1. Ru2ScLaO6 (R3): SevenNet-0 (machine-learned potential) (remark: doubtful: it relaxed to a cell whose proportions differ from the given one's by over 8%) mean atomic volume 12.3 A^3/atom
2. roquesite (copper indium disulfide), +3% (001) biaxial strain: PET-MAD-S 1.6 (machine-learned potential) mean atomic volume 21.5 A^3/atom; vs experiment: unstrained CuInS2 (I-42d): volume 21.04 Å³/atom (diffraction)
3. Mo4ZnInC2 (P-6m2): PET-MAD-S 1.6 (machine-learned potential) mean atomic volume 14.1 A^3/atom
4. Ba8As4OF2 (I4/mmm): r2SCAN+rVV10 mean atomic volume 30.9 A^3/atom